DFT results

When MnPtSbO6 in Pc is calculated with r2SCAN+U, the Curie temperature is 59 K, the mean field temperature is 85 K, the Curie Weiss temperature is 85 K, the magnon bandwidth is 18 meV, the spin wave stiffness is 44 meV Å² and the exchange stiffness is 0.72 pJ/m.
When MnTi3O8 in P63mc is calculated with r2SCAN+U, the Curie temperature is 14 K, the mean field temperature is 19 K, the Curie Weiss temperature is 19 K, the magnon bandwidth is 6.8 meV, the spin wave stiffness is 14 meV Å² and the exchange stiffness is 0.13 pJ/m.
When MgIrF₆ in R3̄ is calculated with DFT-r2SCAN, the Curie temperature is 0.54 K, the mean field temperature is 0.85 K, the Curie Weiss temperature is 0.85 K, the magnon bandwidth is 0.93 meV, the spin wave stiffness is 1.2 meV Å² and the exchange stiffness is 0.00 pJ/m.
When MgV2O2F6 in C2 is calculated with r2SCAN+U, the Curie temperature is 44 K, the mean field temperature is 174 K, the Curie Weiss temperature is 174 K and the magnon bandwidth is 166 meV.
We ran r2SCAN+U on trirutile LiNiFeF₆ in P4₂nm and found that its Curie temperature is 77 K, its mean field temperature is 133 K, its Curie Weiss temperature is -92 K, its magnon bandwidth is 34 meV, its spin wave stiffness is 59 meV Å² and its exchange stiffness is 0.73 pJ/m.
We ran r2SCAN+U on Sr₂MnPdO₆ in R3̄ and found that its Curie temperature is 98 K, its mean field temperature is 116 K, its Curie Weiss temperature is 116 K, its magnon bandwidth is 36 meV, its spin wave stiffness is 178 meV Å² and its exchange stiffness is 1.8 pJ/m.
When TlCu(SO₄)(OH) in P2₁/m is calculated with r2SCAN+U+rVV10, the Curie temperature is 0.77 K, the mean field temperature is 8.0 K, the Curie Weiss temperature is 8.0 K and the magnon bandwidth is 10 meV.
When V4Cr3Ir in P4/mmm is calculated with DFT-r2SCAN, the Curie temperature is 1360 K, the mean field temperature is 1950 K, the Curie Weiss temperature is -4540 K and the magnon bandwidth is 843 meV.
We ran r2SCAN+U on MnGaTeO₆ in C2/c and found that its Curie temperature is 40 K, its mean field temperature is 58 K, its Curie Weiss temperature is 58 K, its magnon bandwidth is 16 meV, its spin wave stiffness is 29 meV Å² and its exchange stiffness is 0.48 pJ/m.
We ran DFT-r2SCAN on ScCoIn in Cmcm and found that its Curie temperature is 437 K, its mean field temperature is 562 K, its Curie Weiss temperature is 562 K and its magnon bandwidth is 419 meV.
When Mn2F7 in C2/m is calculated with r2SCAN+U, the Curie temperature is 47 K, the mean field temperature is 83 K, the Curie Weiss temperature is 82 K, the magnon bandwidth is 22 meV, the spin wave stiffness is 17 meV Å² and the exchange stiffness is 0.41 pJ/m.
We ran r2SCAN+U on TiTaO4 in Pc and found that its Curie temperature is 7.3 K, its mean field temperature is 18 K, its Curie Weiss temperature is 18 K, its magnon bandwidth is 19 meV, its spin wave stiffness is 9.4 meV Å² and its exchange stiffness is 0.06 pJ/m.
When Sc2Ti2Ge2C in I4/mmm is calculated with DFT-r2SCAN, the Curie temperature is 232 K, the mean field temperature is 279 K, the Curie Weiss temperature is 279 K and the magnon bandwidth is 274 meV.
When PbCl2-type EuCl₂ is calculated with r2SCAN+U, the Curie temperature is 5.0 K, the mean field temperature is 6.3 K, the Curie Weiss temperature is 6.3 K, the magnon bandwidth is 0.66 meV, the spin wave stiffness is 1.8 meV Å² and the exchange stiffness is 0.07 pJ/m. Experimentally, EuCl2 (Pnma) has a Curie temperature of 1.64 K and a Curie-Weiss temperature of -1 K.
When Na₂AgPdBr₆ in P1 is calculated with DFT-r2SCAN, the Curie temperature is 155 K, the mean field temperature is 192 K, the Curie Weiss temperature is 192 K and the magnon bandwidth is 145 meV.
We ran DFT-r2SCAN on LiReF₆ in R3̄ and found that its Curie temperature is 6.4 K, its mean field temperature is 9.4 K, its Curie Weiss temperature is 9.4 K, its magnon bandwidth is 5.5 meV, its spin wave stiffness is 7.8 meV Å² and its exchange stiffness is 0.06 pJ/m.
We ran r2SCAN+U on Cr₂(PO₄)(P₂O₇) in C2/c and found that its Curie temperature is 124 K, its mean field temperature is 371 K, its Curie Weiss temperature is 371 K, its magnon bandwidth is 159 meV, its spin wave stiffness is 101 meV Å² and its exchange stiffness is 1.1 pJ/m.
We ran r2SCAN+U on MgZnNiTi₃O₉ in P3 and found that its Curie temperature is 2.9 K, its mean field temperature is 4.5 K, its Curie Weiss temperature is 0.76 K and its magnon bandwidth is 1.6 meV.
When MgZn₄Co₆O₁₆ in Cm is calculated with r2SCAN+U, the Curie temperature is 18 K, the mean field temperature is 99 K, the Curie Weiss temperature is 86 K and the magnon bandwidth is 83 meV.
When CdMnO₃ in R3̄ is calculated with r2SCAN+U, the Curie temperature is 28 K, the mean field temperature is 39 K, the Curie Weiss temperature is 39 K, the magnon bandwidth is 11 meV, the spin wave stiffness is 17 meV Å² and the exchange stiffness is 0.36 pJ/m.
We ran r2SCAN+U+rVV10 on MoCl₅ in P1̄ and found that its Curie temperature is 23 K, its mean field temperature is 55 K, its Curie Weiss temperature is 55 K and its magnon bandwidth is 54 meV. Experiment gives MoCl5 (C2/m) a Curie temperature of 22 K and a Curie-Weiss temperature of 15 K (powder).
When Sr₃Rh₂O₇ in I4/mmm is calculated with DFT-r2SCAN, the Curie temperature is 288 K, the mean field temperature is 617 K, the Curie Weiss temperature is 617 K and the magnon bandwidth is 686 meV.
When TaCoGa in P6̄2m is calculated with DFT-r2SCAN, the Curie temperature is 244 K, the mean field temperature is 336 K, the Curie Weiss temperature is 307 K and the magnon bandwidth is 393 meV.
When MgNiIr₂ in C2/m is calculated with DFT-r2SCAN, the Curie temperature is 259 K, the mean field temperature is 356 K, the Curie Weiss temperature is 356 K and the magnon bandwidth is 259 meV.
We ran DFT-r2SCAN on VCrRuGe in F4̄3m and found that its Curie temperature is 1080 K, its mean field temperature is 1550 K, its Curie Weiss temperature is -1530 K and its magnon bandwidth is 1090 meV.
We ran DFT-r2SCAN on Ni3PdN in Pm-3m and found that its Curie temperature is 241 K, its mean field temperature is 287 K, its Curie Weiss temperature is 249 K and its magnon bandwidth is 995 meV.
We ran r2SCAN+U on Co₃NbO₈ in P1 and found that its Curie temperature is 19 K, its mean field temperature is 44 K, its Curie Weiss temperature is -9.8 K and its magnon bandwidth is 44 meV.